## Po (simple cubic, room-temperature form, Pm-3m, 1 atom)
Lab-measured results
unit-cell volume: 38 Å³

## Cs2MnF6 (K2PtCl6 type, Fm-3m, Z = 4)
Lab-measured results
unit-cell volume: 710 Å³

## ZnCr2Se4 (spinel, Fd-3m, Z = 8)
Lab-measured results
unit-cell volume: 1160 Å³

## FeGe (B20, P213, 8 atoms per cell)
Lab-measured results
unit-cell volume: 104 Å³

## La2Mn2Se2O3 (I4/mmm, 18 atoms per cell, powder, 12 K, combined X-ray/neutron Rietveld refinement)
Lab-measured results
unit-cell volume: 320 Å³

## GdAs (Fm-3m, Z = 4)
Lab-measured results
unit-cell volume: 202 Å³

## GaN (wurtzite, P63mc, 4 atoms per cell)
Lab-measured results
unit-cell volume: 46 Å³

## HfSn (P213, 8 atoms per cell, diffraction)
Lab-measured results
unit-cell volume: 175 Å³

## Rb2MnH12S2O14 (P21/c, Z = 2, 293 K, diffraction)
Lab-measured results
unit-cell volume: 703 Å³

## CeFe4P12 (filled skutterudite, Im-3, 34 atoms per cell, X-ray diffraction)
Lab-measured results
unit-cell volume: 473 Å³

## InGaSe2 (I4/mcm, Z = 4, X-ray diffraction)
Lab-measured results
unit-cell volume: 410 Å³

## MnNiSb (F-43m, Z = 4, diffraction)
Lab-measured results
unit-cell volume: 207 Å³

## Al2Cu (θ', I4/mmm, 6 atoms per cell, metastable precipitate in Al matrix)
Lab-measured results
unit-cell volume: 95 Å³

## Ir (fcc, Fm-3m, 4 atoms per cell, 298 K)
Lab-measured results
unit-cell volume: 56 Å³

## CuCo2S4 (spinel, Fd-3m, 56 atoms per cell)
Lab-measured results
unit-cell volume: 847 Å³

## Nb2H10C4Cl8O3 (P212121, Z = 4, 100 K, diffraction)
Lab-measured results
unit-cell volume: 1670 Å³